compound & symmetry & system & functional & remark & result & experimental value \\
\hline
BaCaGa2 & P4/mmm & - & DFT (r2SCAN) & - & modulus of rigidity (G) 21.5 GPa; Young's modulus of elasticity 53.4 GPa; Poisson ratio 0.24; volumetric mass density 4.56 g/cm3; bulk modulus B 34.1 GPa; A$_{U}$ 1.5 & - \\
SrNbNO2 & Ima2 & S substituting for N, 1 in 6 & hybrid DFT (HSE06) & doubtful: it includes the strain energy of another functional's geometry & ΔE$_{sub}$ 0.9 eV & - \\
Tl$_{2}$NiCrF$_{6}$ & I4/mmm, tetragonal & - & r2SCAN+U & - & E$_{hull}$ 87 meV per atom; volumetric mass density 7.35 g/cm3; formation energy with SOC -2.250 eV per atom & - \\
LaHfCu$_{10}$ & Pmmm, orthorhombic & - & DFT (r2SCAN) & - & magnitude of the Hf quadrupole coupling constant 1409 MHz; Hf NQR frequency ν$_{NQR}$ (highest line) 297 MHz & - \\
Rb3Li2TiF9 & P-3m1 & - & DFT (r2SCAN) & - & ΔE(VB1–VB2) 0.00 eV & - \\
π-SnSe & P213 & - & hybrid DFT (HSE06) & - & calculated direct band gap 1.68 eV; calculated SOC-corrected band gap 1.61 eV & SnSe (cubic pi-SnS type, 64 atoms per cell, P213): band gap 1.28 eV (nanostructure, UV-vis-NIR absorption); SnSe (orthorhombic, Pnma): smallest direct gap 1.2 eV (300 K) \\
Zr$_{2}$CuSb$_{3}$ & P-4m2, tetragonal & - & DFT (r2SCAN) & - & Zr 4d partial density of states at the Fermi level per eV per Zr atom 0.78; Cu 3d partial density of states at the Fermi level per eV per Cu atom 0.13; Sb 5s partial density of states at the Fermi level per eV per Sb atom 0.007; Sb 5p partial density of states at the Fermi level per eV per Sb atom 0.22 & - \\
AgAsS$_{3}$ & Pnma, orthorhombic & - & r2SCAN+rVV10 & - & formation energy from the elements 0.0 eV per atom & - \\
La$_{0.767}$Pb$_{0.233}$Se & Fm-3m, cubic & chemically disordered alloy & r2SCAN+rVV10 & - & E$_{mix}$ 50.5 meV per atom; Ω (regular solution model) 0.564 eV per shared site; volumetric mass density 6.81 g/cm3; V/V$_{Vegard}$ − 1 0.8 % & - \\
Sc3Pt3CuGe2 & P-62m & - & DFT (r2SCAN) & - & DOS at the Fermi level 0.43 per eV per atom & - \\
CaAl$_{2}$SiO$_{6}$ & Cc, monoclinic & neutral point defect V$_\text{Ca}$, μ_Ca at the Ca-rich limit & DFT (r2SCAN) & - & E$_{f}$ (unrelaxed) 11.19 eV; ΔM$_{tot}$ 2 μB & - \\
MgN$_{6}$ & Fddd, orthorhombic & - & DFT (r2SCAN) & doubtful: two programs disagree under PBEsol & volumetric mass density 1.495 g/cm3; unit-cell edge length a 6.651 Å; length of lattice vector b 9.236 Å; c-axis lattice parameter 15.68 Å & - \\
Sc$_{6}$Se$_{5}$ & C2/m, monoclinic & - & DFT (r2SCAN) & - & per-atom electron population of the occupied Sc(3d) states 2.0; occupied Sc 3d band center relative to the Fermi level -2.82 eV; per-atom electron population of the occupied Se(4p) states 4.7; occupied Se 4p band center relative to the Fermi level -5.35 eV & - \\
C$_{4}$H$_{13}$GaN$_{2}$ & P-1, triclinic & - & r2SCAN+rVV10 & - & E$_{hull}$ 174 meV per atom; crystal binding energy relative to isolated atoms 3.82 eV per atom; volumetric mass density 1.52 g/cm3 & - \\
Cu$_{4}$Mo$_{5}$O$_{17}$ & P-1, triclinic & (1 0 0) facet, half a plane of O termination above O, half a plane of O and O & DFT (r2SCAN) & - & mean tensile surface stress (τ$_{11}$ + τ$_{22}$)/2 0.3 N/m & - \\
SrCrN$_{3}$ & P2$_{1}$/m, monoclinic & - & DFT (r2SCAN) & - & DOS at the Fermi level 0.13 per eV per atom & - \\
CaUBr6 & C2/c & - & r2SCAN+rVV10 shifted to the HSE06 gap & - & refractive index n (λ → ∞) 1.79; electronic dielectric constant 3.22; 589 nm refractive index 1.83; birefringence in the long-wavelength limit 0.025; birefringence at a wavelength of 589 nm 0.028; reciprocal dispersive power 29 & - \\
OsBr$_{4}$ & Pbca, orthorhombic & (0 1 0) facet, half a plane of Br termination above half a plane of Br and Os & r2SCAN+rVV10 & - & work function 5.9 eV & - \\
MgTi$_{2}$O$_{2}$(PO$_{4}$)$_{2}$ & P2$_{1}$/c, monoclinic & temperature: 600 K & DFT (r2SCAN) & - & κ$_{L}$,a 3.3 W/m·K; κ$_{L}$,b 3.1 W/m·K; c-axis lattice thermal conductivity 3.1 W/m·K & - \\
Ag$_{2}$GeS$_{3}$ & Cmc2$_{1}$, orthorhombic & point defect Ge$_\text{S}$, at (0, 0.36, 0.83) on Wyckoff site 4a, growth optimized to form this defect & r2SCAN with HSE06 band edges & - & formation energy ΔE$_{f}$ with the Fermi level at the center of the bandgap 1.14 eV & - \\
Cu4SnP10 & R3m & - & hybrid DFT (HSE06) & - & calculated bandgap 1.0 eV & - \\
YbB$_{2}$O$_{4}$Cl & P-1, triclinic & - & DFT (r2SCAN) & - & net magnetic moment μ 0.1 μB/atom & - \\
hexagonal BaTiO3 & P63/mmc & - & r2SCANh & - & net magnetic moment μ 0.0 μB/atom & - \\
zircon-type ScVO$_{4}$ & I4$_{1}$/amd, tetragonal & point defect Cl$_\text{O}$ & r2SCAN with HSE06 band edges & further charges may be stable & emission linewidth at 300 K for hole capture by the 0 charge state 0.70 eV & - \\